{"formula": "Sc2Mn3Co", "sg": "#12", "xc": "DFT-r2SCAN", "V/N [Å^3/atom]": 15.5}
{"formula": "HfW", "sg": "#227", "xc": "OFR2", "V/N [Å^3/atom]": 17.8}
{"formula": "C8H20O4P2Se5", "sg": "#2", "xc": "r²SCAN+rVV10", "E_form [eV/atom]": -0.38}
{"formula": "Na2CaVCl6", "sg": "#146", "xc": "r²SCAN+U", "Curie transition temperature [K]": 0.19, "MFA critical temperature Tc [K]": 0.26, "Curie–Weiss θ [K]": 0.26, "magnon bandwidth [meV]": 0.089, "spin wave stiffness parameter Dsw [meV Å²]": 0.29, "magnetic exchange stiffness (Aex) [pJ/m]": 0.00}
{"formula": "Ba2CaIr3O12", "sg": "#12", "xc": "DFT-r2SCAN", "magnetization [T]": 0.23, "spin polarisation P(EF) [%]": 87}
{"formula": "HfAs2S2", "sg": "#166", "xc": "r²SCAN+rVV10", "D_calc [g/cm3]": 5.59, "energy relative to competing phases [meV/atom]": 3, "cohesive energy (E_coh) [eV/atom]": 4.87}
{"formula": "TiAl(110)/Mo2C(101) stack", "xc": "r²SCAN+rVV10", "ideal work of separation [J/m^2]": 3.78, "shortest distance across the interface [Å]": 2.04, "contact potential difference V_CPD [eV]": -0.152}
{"formula": "ZrNi3(10-10)/AlGaAs2(100) [zincblende (110)] stack", "xc": "r²SCAN+rVV10", "remark": "this method failed a lab check: work of separation", "ideal work of separation [J/m^2]": 2.59}
{"formula": "Cs2K2Mg4SbAs3", "sg": "#107", "case": "(001)-plane biaxial strain: +1.5%, cell clamped out of plane", "xc": "mBEEF", "calculated smallest direct gap [eV]": 1.562}
{"formula": "PdCu4Sn", "sg": "#216", "xc": "DFT-PBEsol", "softest optical mode frequency at q = 0 (negative if unstable) [cm^-1]": 61.55}
{"formula": "Pd7Cu3", "sg": "C2/m", "xc": "DFT-r2SCAN", "C11 [GPa]": 256, "C12 [GPa]": 163, "C13 [GPa]": 113, "C22 [GPa]": 217, "C23 [GPa]": 159, "C33 [GPa]": 265}
{"formula": "Sr2ZnN2", "sg": "I4/mmm", "case": "at 300 K", "xc": "DFT-r2SCAN", "lattice thermal conductivity [W m⁻¹ K⁻¹]": 7.2, "phonon thermal conductivity of the isotopically pure crystal [W m⁻¹ K⁻¹]": 7.4, "lattice thermal conductivity at a crystallite size of 100 nm [W m⁻¹ K⁻¹]": 5.1, "lattice heat diffusivity [mm²/s]": 3.8, "isochoric heat capacity Cv [MJ/(m³ K)]": 1.89, "anharmonic phonon line width in % of frequency (heat-capacity-weighted average)": 2.1}
{"formula": "HfTa2AlC4", "sg": "#47", "xc": "PET-OMAD-S (machine-learned potential)", "softest optical mode frequency at q = 0 (negative if unstable) [cm^-1]": 109.8}
{"formula": "ScZn2Ga", "sg": "Cmcm", "xc": "DFT-r2SCAN", "DOS at EF [per eV per atom]": 0.45}
{"formula": "Ba2BiGeS5", "sg": "#36", "xc": "r²SCAN+rVV10", "Vzz at the Bi nucleus [×10²¹ V/m²]": -32.3, "Bi-site field-gradient asymmetry parameter": 0.08, "magnitude of the Bi quadrupole coupling constant [MHz]": 330, "frequency of the uppermost Bi NQR line [MHz]": 55.0, "Vzz at the Ge nucleus [×10²¹ V/m²]": -7.72, "Ge-site field-gradient asymmetry parameter": 0.40}
{"formula": "Ca2MnS3", "sg": "C2/m", "case": "at 6 GPa", "xc": "DFT-PBEsol", "longest Ca–neighbour distance in the first coordination sphere [Å]": 2.719, "volume strain εV [%]": -7.294}
{"formula": "CsPb2TiCl8", "sg": "P-1", "xc": "r²SCAN+U+rVV10", "shortest Ti–Cl distance [Å]": 2.42, "shortest Pb–Cl distance [Å]": 2.73, "shortest Cs–Cl distance [Å]": 3.45}
{"formula": "Sc2TaC3", "sg": "#12", "xc": "DFT-r2SCAN", "interband imaginary permittivity ε″ at 0.5 eV": 53, "interband imaginary permittivity ε″ at 0.75 eV": 36, "interband imaginary permittivity ε″ at 1 eV": 17, "interband imaginary permittivity ε″ at 1.25 eV": 13, "interband imaginary permittivity ε″ at 1.5 eV": 13, "interband imaginary permittivity ε″ at 2 eV": 11}
{"formula": "rhombohedral Ga2O3(10-11)/CaGa4O7(20-1) stack", "xc": "r²SCAN+rVV10", "ideal work of separation [J/m^2]": 1.79, "shortest distance across the interface [Å]": 1.80, "interface dipole potential [eV]": 0.63}
{"formula": "BaHf(BO3)2", "sg": "#167", "xc": "DFT-r2SCAN", "Ba RMS displacement per axis at 298 K [Å]": 0.099, "Hf RMS displacement per axis at 298 K [Å]": 0.074, "B RMS displacement per axis at 298 K [Å]": 0.084, "O RMS displacement per axis at 298 K [Å]": 0.110}
{"formula": "Sr2ScAlO5", "sg": "#36", "xc": "DFT-r2SCAN", "E_form [eV/atom]": -3.33}
{"formula": "Cu2HgPbSe2Te2", "sg": "#42", "xc": "PET-OMAD-S (machine-learned potential)", "E_form [eV/atom]": -0.10}
{"formula": "Ta6W", "sg": "#148", "xc": "DFT-r2SCAN", "bare intraband plasma frequency ħω_p [eV]": 6.86, "lowest principal unscreened plasma frequency [eV]": 6.69, "lowest plasmon energy [eV]": 22.57, "Q_LSP (−ε′/ε″) at 633 nm": 0.10, "solar absorptivity of the opaque material [%]": 33, "daylight transmission at 10 nm thickness [%]": 34}
{"formula": "SrZrSiO5", "sg": "C2/c", "xc": "DFT-r2SCAN", "C46 [GPa]": 22.3}
{"formula": "eta-Hf3N2", "sg": "#166", "xc": "DFT-r2SCAN", "shear modulus G [GPa]": 152, "modulus of elasticity [GPa]": 371}
{"formula": "Sn4Ge7Si", "sg": "#156", "case": "(0001) biaxial strain, ε = -2%", "xc": "MACE-MPA-0 (machine-learned potential)", "softest optical mode frequency at q = 0 (negative if unstable) [cm^-1]": 28.89}
{"formula": "α-quartz SiO2", "sg": "P3221", "case": "S on O's site next to a vacancy of O", "xc": "DFT-HSE06", "remark": "S_O–v_O(-2) has rearranged away from the named sites; the host may rearrange around S_O–v_O(-2)", "(−/2−) level relative to the valence band maximum [eV]": 7.71, "(−/2−) level's depth below the conduction band minimum [eV]": 0.08}
{"formula": "Cu2ZnO4", "sg": "#141", "xc": "DFT-r2SCAN", "remark": "without LO-TO splitting", "maximum zone-center phonon frequency (no LO-TO splitting) [cm^-1]": 696}
{"formula": "TmGaTe2", "sg": "#166", "xc": "DFT-HSE06", "remark": "4f levels left out", "calculated direct gap Eg^dir [eV]": 1.35}
{"formula": "ZrMnO4", "sg": "P21/c", "xc": "DFT-r2SCAN", "V/N [Å^3/atom]": 11.0}
{"formula": "Mg3Pd2In9", "sg": "Immm", "xc": "DFT-r2SCAN", "average QTAIM charge of Mg [e]": 1.46, "average QTAIM charge of Pd [e]": -1.00, "average QTAIM charge of In [e]": -0.26}
{"formula": "CaGa4O7", "sg": "#15", "case": "+0.5% [010] uniaxial strain", "xc": "GFN1-xTB (tight binding)", "V/N [Å^3/atom]": 13.3, "measured": "unstrained CaGa4O7 (C2/c): volume 13.36 Å³/atom (diffraction)"}